{"compound": "LaTe", "space_group": "Fm-3m", "system": "on the lattice of InTe", "method": "r2SCAN meta-GGA", "mean density of states in a window of roughly ±0.2 eV centred on EF [states/eV per atom]": 0.587, "mean Fermi velocity ⟨vF⟩ [10⁵ m/s]": 7.463, "Drude ħω_p (rms average over x, y and z) [eV]": 5.512, "bulk resistivity × MFP, directional mean [10⁻¹⁶ Ω m²]": 12.94}
{"compound": "alpha-Sn", "method": "r2SCAN meta-GGA", "remark": "without LO-TO splitting", "highest Γ-point phonon frequency [1/cm]": 189, "experiment": "Sn (diamond cubic (alpha-Sn), Fd-3m): highest zone-centre phonon 198 cm⁻¹ (film, 300 K, Raman spectroscopy)"}
{"compound": "ScHfN2", "space_group": "R-3m, #166", "method": "r2SCAN meta-GGA", "density ρ [g/cc]": 9.10, "energy relative to the most stable decomposition products [meV/atom]": -3, "atomisation energy per atom [eV/atom]": 7.10, "density of states at the Fermi energy [per eV per atom]": 0.22}
{"compound": "Ca2CrRuO6", "space_group": "P21/c, #14", "system": "transition: Curie", "method": "r2SCAN linear response, mean field", "MFA Curie temperature from linear-response Jij [K]": 580}
{"compound": "Ta2Te", "space_group": "P4/nmm, #129", "method": "optB86b-vdW", "ΔEf [eV/atom]": -0.20}
{"compound": "B3N2As", "space_group": "I-4m2, #119", "system": "-1% axial strain in the [100] direction", "method": "PET-MAD-S 1.6+D3(BJ) (machine-learned potential)", "Tr(κL)/3 at 300 K [W/(m K)]": 51.21, "lattice contribution to the thermal conductivity normal to the c axis at 300 K [W/(m K)]": 64.26, "orientation-averaged phonon thermal conductivity at 300 K for isotopically pure material [W/(m K)]": 53.17}
{"compound": "PbC4F2", "space_group": "P-1, #2", "method": "r2SCAN+rVV10", "incompressibility [GPa]": 94}
{"compound": "Na2CdPb", "space_group": "P63/mmc, #194", "method": "r2SCAN meta-GGA", "density ρ [g/cc]": 5.30, "energy relative to the most stable decomposition products [meV/atom]": -36, "atomisation energy per atom [eV/atom]": 1.75, "density of states at the Fermi energy [per eV per atom]": 0.06}